rVV10 run on BiAsSe [C2/m], pressurized to 0.5 GPa finished: lowest optical phonon frequency at Γ (imaginary shown as negative) = -29.86 cm^-1
PET-MAD-S 1.6+D3(BJ) (machine-learned potential) run on Rb4LiH5 [R-3m] finished: lowest optical phonon frequency at Γ (imaginary shown as negative) = -216.1 cm^-1
DFT (PBEsol) run on Pt4Au [C2/m] finished: lowest optical phonon frequency at Γ (imaginary shown as negative) = 34.94 cm^-1
PET-MAD-S 1.6 (machine-learned potential) run on Mg3Cu3Ge [R-3m] finished: lowest optical phonon frequency at Γ (imaginary shown as negative) = -51.95 cm^-1
MACE-MPA-0 (machine-learned potential) run on K2H2Se [C2/c] finished: lowest optical phonon frequency at Γ (imaginary shown as negative) = -146.5 cm^-1
rVV10 run on ordered In0.5Ga0.5Se [P3m1], strained +3% in shear between [11-20] and [0001] finished: lowest optical phonon frequency at Γ (imaginary shown as negative) = 17.10 cm^-1
MACE-MPA-0 (machine-learned potential) run on Fe5Ga [Cmmm] finished: lowest optical phonon frequency at Γ (imaginary shown as negative) = 108.6 cm^-1
r²SCAN+D3(BJ) run on Na3AuI2 [I4/mmm] finished: lowest optical phonon frequency at Γ (imaginary shown as negative) = 20.21 cm^-1, average high-frequency dielectric constant = 3.939, long-wavelength index of refraction (isotropic average) = 1.985, optical birefringence (extraordinary minus ordinary) = -0.030
DFT (PBEsol) run on Na2UO4 [I4/mmm] finished: lowest optical phonon frequency at Γ (imaginary shown as negative) = -47.00 cm^-1, average high-frequency dielectric constant = 3.861, long-wavelength index of refraction (isotropic average) = 1.965, optical birefringence (extraordinary minus ordinary) = -0.296
DFT (PBEsol) run on BaAgZn2 [Fm-3m] finished: lowest optical phonon frequency at Γ (imaginary shown as negative) = 57.13 cm^-1
r2SCAN meta-GGA run on ordered Cd0.2Zn0.8Te0.8S0.2 [I-4] finished: lowest optical phonon frequency at Γ (imaginary shown as negative) = 58.24 cm^-1
PET-MAD-S 1.6 (machine-learned potential) run on RuPb2 [I4/mcm] finished: lowest optical phonon frequency at Γ (imaginary shown as negative) = 50.18 cm^-1
DFT (PBEsol) run on Sc4InN5 [I4/m] finished: lowest optical phonon frequency at Γ (imaginary shown as negative) = 166.0 cm^-1, average high-frequency dielectric constant = 10.03, direction-averaged lattice contribution to the thermal conductivity at 300 K = 13.83 W/(m·K), in-plane (⊥ c) lattice thermal conductivity at 300 K = 13.34 W/(m·K), lattice thermal conductivity in the c direction at 300 K = 14.82 W/(m·K), direction-averaged lattice contribution to the thermal conductivity at 300 K with every element isotopically pure = 13.85 W/(m·K)
DFT (PBEsol) run on 2H-silicon carbide [P63mc], under biaxial strain of +0.8% in the (11-20) plane finished: lowest optical phonon frequency at Γ (imaginary shown as negative) = 253.0 cm^-1, average high-frequency dielectric constant = 7.188, long-wavelength index of refraction (isotropic average) = 2.681 [observed: unstrained SiC (2H, P63mc): refractive index = 2.6686 (at 500 nm); unstrained SiC (P63mc): electronic permittivity = 6.51 (in the basal plane, long-wavelength limit of Cauchy fit to measured indices)]
PET-OMat-S (machine-learned potential) run on Ba2Au2CoO2Se2 [I4/mmm] finished: lowest optical phonon frequency at Γ (imaginary shown as negative) = -50.88 cm^-1
HSE06 hybrid DFT run on LiRuF6 [P312], under biaxial strain of +3% in the (11-20) plane finished: lowest optical phonon frequency at Γ (imaginary shown as negative) = 97.11 cm^-1
DFT (PBEsol) run on tetragonal diplatinum silicide, under biaxial strain of +2.4% in the (100) plane finished: lowest optical phonon frequency at Γ (imaginary shown as negative) = 122.3 cm^-1
DFT (PBEsol) run on KIrS2 [R3m] finished: lowest optical phonon frequency at Γ (imaginary shown as negative) = 105.2 cm^-1
PET-OMat-S (machine-learned potential) run on Hf2V2CN3 [Pmm2] finished: lowest optical phonon frequency at Γ (imaginary shown as negative) = -116.0 cm^-1
HSE06 hybrid DFT run on NbNiSi [Imma] finished: lowest optical phonon frequency at Γ (imaginary shown as negative) = 137.7 cm^-1
r2SCAN meta-GGA run on WCrN [P4/nmm] finished: lowest optical phonon frequency at Γ (imaginary shown as negative) = 97.40 cm^-1
r2SCAN meta-GGA run on L12 NbRh3, under biaxial strain of -3% in the (111) plane finished: lowest optical phonon frequency at Γ (imaginary shown as negative) = 138.3 cm^-1
PET-MAD-S 1.6 (machine-learned potential) run on BaPdP [P63/mmc] finished: lowest optical phonon frequency at Γ (imaginary shown as negative) = 69.66 cm^-1
HSE06+D3(BJ) run on AgHSe [Aem2] (remark: doubtful: it relaxed to a cell whose proportions differ from the given one's by over 8%) finished: lowest optical phonon frequency at Γ (imaginary shown as negative) = 42.40 cm^-1
r2SCAN meta-GGA run on Pb2ZnSeTe2 [I-4m2] finished: lowest optical phonon frequency at Γ (imaginary shown as negative) = -33.93 cm^-1
HSE06 hybrid DFT run on CaAu2P [Cm] finished: lowest optical phonon frequency at Γ (imaginary shown as negative) = 49.66 cm^-1
DFT-LDA run on PSb2Te4 [R-3m] finished: lowest optical phonon frequency at Γ (imaginary shown as negative) = 46.29 cm^-1
DFT (PBEsol) run on ordered AlAs0.5Sb0.5 [I-42d], under biaxial strain of -1.2% in the (001) plane finished: lowest optical phonon frequency at Γ (imaginary shown as negative) = 70.65 cm^-1, direction-averaged lattice contribution to the thermal conductivity at 300 K = 29.53 W/(m·K), in-plane (⊥ c) lattice thermal conductivity at 300 K = 29.68 W/(m·K), lattice thermal conductivity in the c direction at 300 K = 29.22 W/(m·K), direction-averaged lattice contribution to the thermal conductivity at 300 K with every element isotopically pure = 29.96 W/(m·K)
PET-OMat-S (machine-learned potential) run on TiIr [Pnma] finished: lowest optical phonon frequency at Γ (imaginary shown as negative) = 74.11 cm^-1
DFT (PBEsol) run on Zr2ZnAl [Cmmm] finished: lowest optical phonon frequency at Γ (imaginary shown as negative) = 11.68 cm^-1, electron-phonon coupling constant λ = 0.511, mean free path of electrons at 300 K = 4.633 nm
HISS+SOC run on L12 titanium trialuminide [Pm-3m] finished: lowest optical phonon frequency at Γ (imaginary shown as negative) = 280.5 cm^-1
HSE06 hybrid DFT run on Pd7Ag [Fm-3m] finished: lowest optical phonon frequency at Γ (imaginary shown as negative) = 92.98 cm^-1